DFT results

r²SCAN+rVV10 gives Hg2OI (C2/c) a square root of the per-axis mean-square displacement (MSD) of Hg at 0 K of 0.042 Å, a square root of the per-axis mean-square displacement (MSD) of O at 0 K of 0.060 Å and a square root of the per-axis mean-square displacement (MSD) of I at 0 K of 0.050 Å.

r2SCAN gives a PdSi contact to AlAs (001) an energy per unit interface area of 0.82 J/m².

r2SCAN predicts that C14H14Br2O2Se (P-1) has a r2SCAN band gap without spin-orbit coupling of 2.33 eV.

r2SCAN gives Sb in place of Si at the interface of GaP on Si(001) (1.69×10¹⁴ per cm²) a ΔE_seg (bulk Si → interface) of 0.03 eV.

r²SCAN+rVV10 gives C₉H₄Ag₂N₂O₃ (C2/c, No. 15) an occupation n_4d per Ag atom of 9.8, an Ag 4d-band center vs. VBM (occupied states) of -2.73 eV, an occupation n_2p per C atom of 2.7, a C 2p-band center vs. VBM (occupied states) of -5.09 eV, an occupation n_2p per O atom of 4.5 and an O 2p-band center vs. VBM (occupied states) of -3.74 eV.

r2SCAN predicts that K₃Lu(BO₃)₂ (Pnnm, No. 58) has a nearest-neighbour bond length d(B–O) of 1.38 Å, a nearest-neighbour bond length d(Lu–O) of 2.21 Å and a nearest-neighbour bond length d(K–O) of 2.72 Å.

BEEF-vdW predicts that HfPt₂S₄Se₂ (P3̄m1, No. 164) (remark: doubtful: it relaxed to a cell whose proportions differ from the given one's by over 8%) has a minimum optical phonon frequency ω_min at the Γ point (imaginary modes negative) of 10.42 cm^-1.

r2SCAN predicts that a (130)-oriented surface of HfZnAl₂ (Cmcm, No. 63) has a surface energy per unit area of 1.43 J/m².

r2SCAN gives NaBaScSi₂O₇ (P2₁/m, No. 11) a mean atomic volume of 13.4 A^3/atom. In the lab, it shows a volume of 13.35 Å³/atom (diffraction).

PET-OMat-S (machine-learned potential) predicts that Li₃RhH₆ (C2/m, No. 12) (remark: without LO-TO splitting) has a maximum zone-center phonon frequency (no LO-TO splitting) of 2001 cm^-1.

r²SCAN+rVV10 gives a-Sb₄₀Ge₂₈Te₃₂ (remark: a learned potential made the glass) a material density of 5.852 g/cm3, an elastic modulus (E) of 32.004 GPa, a ⟨CN⟩ of 3.113, an average bond length of 2.770 Å and a formation energy per atom of 0.092 eV/atom.

DD-RSH-CAM predicts that interstitial H in Rb2GeS3 (C2/m) has a charge-state transition level (+/-) referenced to the VBM of 2.88 eV and a charge-state transition level (+/-) under the CBM of 1.91 eV.

r2SCAN gives LaY₃ (Cmcm, No. 63) an interstitial electron count per f.u. of 0.19.

r²SCAN+U+rVV10 gives Fe₂OCl₄ (C2/m, No. 12) a ΔE_f of -1.13 eV/atom.

PET-OMat-S (machine-learned potential) predicts that hexagonal Mg₃BN₃ (-1.5% uniaxial strain parallel to [11̄00]) has a mean atomic volume of 12.6 A^3/atom. Measurements on unstrained Mg3BN3 (P63/mmc) find a volume of 12.46 Å³/atom (diffraction).

r²SCAN+SOC predicts that Rh₄SbAs₃Se₄ (R3, No. 146) has a ΔE_f of -0.64 eV/atom.